When TiW3 (space group Immm) is calculated with SevenNet-l3i5 (machine-learned potential), the min. optical phonon freq. at Γ (imag. as negative) is 109.6 cm-1. When monoclinic Ni₄B₃ is calculated with DFT-r2SCAN, the ω_max is 734 cm-1, the phonon band center is 350 cm-1, the Debye temperature from the mean phonon frequency is 672 K, the max. phononic bandgap width is 76 cm-1, the phonon zero-point energy EZP is 65.2 meV/atom and the specific isochoric heat capacity cv at T = 298 K is 0.505 J/g·K. When NaSrHgBi (space group F-43m) is calculated with r2SCAN with spin-orbit coupling, the valence-band-edge spin splitting calculated with r²SCAN is 167 meV, the r2SCAN k-linear spin-splitting coefficient at the VBM is 2.84 eV Å, the Rashba contribution to the spin texture at the valence band edge (r2SCAN) is 100 %, the fraction of the valence-band-edge spin texture along a single axis (r2SCAN) is 50 % and the r²SCAN-calculated overall uniaxial share of spin polarisation at the valence band edge is 33 %. When Al vacancy in amorphous AlN (mean over sites) is calculated with DFT-HSE06 (remark: this method failed its lab check in oxides; a learned potential made the glass), the (-/2-) level relative to the valence band maximum is 1.46 eV, the (-/2-) level's depth below the conduction band minimum is 2.06 eV, the (2-/3-) level relative to the valence band maximum is 1.73 eV, the (2-/3-) level's depth below the conduction band minimum is 1.79 eV, the (-/3-) level relative to the valence band maximum is 1.60 eV and the (-/3-) level's depth below the conduction band minimum is 1.92 eV. When a La-on-Ca substitution (La_Ca) in CaY₂ZrO₆ (space group R3, No. 146) (in the growth that favours it most) is calculated with r2SCAN with HSE06 band edges, the E_form at the VBM (q = +1) is -4.12 eV, the E_form at the VBM (q = 0) is 1.25 eV, the E_form at the VBM (q = -2) is 13.28 eV and the E_form at the VBM (q = -3) is 19.30 eV. We ran r2SCAN+rVV10 on the (001) surface of AuI (space group P42/ncm) (ending in I over 2 Au, from the bulk band edges) and found that its surface ionization energy is 4.97 eV. We ran r2SCANh on Na3TaS2Se2 (space group Fmm2) and found that its theoretical energy gap is 2.79 eV. We ran HSE06 + spin-orbit coupling on n-type carriers in BaCa₂V₂O₈ (space group R-3, No. 148) (remark: The electrons are so heavy that they may hop rather than move in bands, which the calculation assumes) and found that its thermoelectric power at 600 K and a carrier density of 1e+18 cm⁻³ is -823 uV/K, its thermoelectric power at 600 K and a carrier density of 1e+19 cm⁻³ is -624 uV/K, its thermoelectric power at 600 K and a carrier density of 1e+20 cm⁻³ is -426 uV/K and its thermoelectric power at 600 K and a carrier density of 1e+21 cm⁻³ is -227 uV/K. When a F-on-S substitution (F_S) in iridium(III) sulfide (Ir₂S₃) (space group Pbcn, No. 60) (site 4c at 0 0.55 0.25) is calculated with r2SCAN with HSE06 band edges (remark: further charges may be stable), the unpaired electron count at charge +1 is 0.00, the unpaired electron count at charge 0 is 1 and the unpaired electron count at charge -1 is 0.00. We ran DFT-r2SCAN on KAu2P (space group I-42d) and found that its directionally averaged hole effective mass (harmonic mean) is 0.312 m_0. We ran r2SCAN+rVV10 shifted to the HSE06 gap on BaSrMgAsP (space group Cmc2₁, No. 36) and found that its theoretical energy difference ΔE (absorption onset minus band gap) is 0.24 eV, its direct absorption onset at α = 10 μm⁻¹ is 2.53 eV, its α at 589 nm (direct transitions only) is 2.3 per μm and its ideal solar cell efficiency η (thickness L = 0.5 μm, direct absorption) is 21.7 %. When BaCdSb₂ (space group P4/nmm, No. 129) is calculated with DFT-r2SCAN, the heat of formation is -0.76 eV/atom. When V(SeO₃)₂ (space group P2₁/c, No. 14) is calculated with r2SCAN+U, the vibrational contribution to the free energy at 50 K is 71 meV/atom, the vibrational contribution to the free energy at 100 K is 69 meV/atom, the vibrational contribution to the free energy at 200 K is 59 meV/atom, the vibrational contribution to the free energy at 298 K is 42 meV/atom, the vibrational contribution to the free energy at 600 K is -44 meV/atom and the vibrational contribution to the free energy at 1000 K is -214 meV/atom. When P63/mcm Ta5N6(0001) on F-43m AlSb(111)A, fit 2 is calculated with r2SCAN+rVV10 (remark: this method failed a lab check: work of separation), the work of separation per unit area is 1.78 J m-2. We ran DFT-HSE06 on interstitial Cu in amorphous Si2N2O (mean over sites) (remark: this method failed its lab check in oxides; a learned potential made the glass) and found that its defect U_eff, charge state +1 is 2.85 eV and its defect U_eff, charge state 0 is -0.37 eV. We ran DFT-r2SCAN on W₅P₄ (space group I4/m, No. 87) and found that its electronic density of states N(EF) with SO coupling is 0.32 per eV per atom and its atomisation energy per atom including spin-orbit effects is 6.06 eV/atom. When Zn₃P₂S₈ (space group P-4n2, No. 118) is calculated with DFT-r2SCAN (remark: signs depend on the cell's orientation), the ionic contribution to the electro-optic coefficient r13 is -0.90 pm/V and the ionic contribution to the electro-optic coefficient r51 is -0.93 pm/V. We ran DFT-r2SCAN on strontium thiogallate (SrGa₂S₄) (space group I422, No. 97) (at 600 K) and found that its Λ_median of heat-carrying phonons is 10 nm, its median speed of heat-carrying phonons is 2.7 km/s and its median lifetime of heat-carrying phonons is 3.2 ps. When a-In₃₁.₄O₅₉.₅Sn₃.₂Zn₅.₉ is calculated with r2SCAN+rVV10 (remark: a learned potential made the glass), the Cahill-Pohl minimum thermal conductivity at 300 K is 0.90 W m-1 K-1, the Cahill-Pohl minimum thermal conductivity at high temperature is 1.0 W m-1 K-1, the longitudinal wave velocity is 4.96 km/s and the transverse acoustic velocity is 2.46 km/s. When Hf2Zn2C (space group R-3m) is calculated with DFT-r2SCAN, the elastic constant C11 is 241 GPa, the elastic constant C12 is 70.8 GPa, the elastic constant C13 is 62.1 GPa, the elastic constant C33 is 150 GPa, the elastic constant C44 is 49.2 GPa and the elastic constant C14 is 22.8 GPa. We ran DFT-r2SCAN on PbMgGa₂N₄(1 1 2) (space group I-42m, No. 121) (remark: may be polar) and found that its specific surface energy is 1.47 J m-2. We ran PET-OMat-S (machine-learned potential) on AgIn3As2Te2 (space group P-4m2) and found that its incompressibility is 41 GPa. We ran DFT-HSE06 on Bi₃ScS₆ (space group P2₁/m, No. 11) and found that its theoretical minimum direct band gap is 1.71 eV. We ran DFT-r2SCAN on CoPd₂ (space group I4/mmm, No. 139) and found that its imaginary dielectric function ε2 (interband only) at 0.5 eV is 71, its imaginary dielectric function ε2 (interband only) at 0.75 eV is 42, its imaginary dielectric function ε2 (interband only) at 1 eV is 33, its imaginary dielectric function ε2 (interband only) at 1.25 eV is 32, its imaginary dielectric function ε2 (interband only) at 1.5 eV is 32 and its imaginary dielectric function ε2 (interband only) at 2 eV is 21. We ran r2SCAN+rVV10 on a SnS₂/GaSe heterobilayer and found that its binding energy Eb is 12.2 meV/Å^2, its vdW gap width is 3.51 Å and its interface dipole Δ is 0.0329 eV. We ran r2SCAN+SOC on TiNb₁₁ (space group Cmmm, No. 65) and found that its density of states within about 0.4 eV of the Fermi energy is 1.415 states/eV per atom. We ran r2SCAN+D4 on Cs₂Ag₃H₅ (space group C2/m, No. 12) and found that its mean high-frequency relative permittivity is 5.047 and its directionally averaged long-wavelength refractive index is 2.247. Experiment gives unstrained ZnSnO3 (R-3) an optical gap of 3.7 eV (at an unstated temperature, by optical absorption). When ilmenite-type zinc metastannate (space group R-3, No. 148) (+2.4% uniaxial strain along [0001]) is calculated with DFT-r2SCAN, the theoretical energy gap is 2.18 eV. When CsRbV₂P₄ (space group F-43m, No. 216) is calculated with DFT-r2SCAN, the heat of formation is -0.44 eV/atom. When the β-(Al₀.₁₂₅Ga₀.₈₇₅)₂O₃–β-Ga₂O₃ heterointerface on β-Al₀.₇₅In₀.₅Ga₀.₇₅O₃(010) is calculated with a dielectric-dependent hybrid + spin-orbit coupling (remark: this method failed a lab check: barrier for holes), the valence-band offset (first layer minus the second layer) is 0.0324 eV. When ZnBe₃Se₄(3 1 0) (space group P-43m, No. 215) is calculated with DFT-r2SCAN, the specific surface energy is 0.77 J m-2. When MgGa₅ (space group Cmmm, No. 65) is calculated with DFT-r2SCAN, the ωp is 9.23 eV, the root-mean-square Fermi velocity is 12.9 ×10⁵ m/s, the ρλ is 7.86 ×10⁻¹⁶ Ω m², the lowest plasma frequency ωp is 8.44 eV, the largest principal value of ωp is 9.81 eV and the product of resistivity and electron mean free path along the most favourable axis is 7.33 ×10⁻¹⁶ Ω m².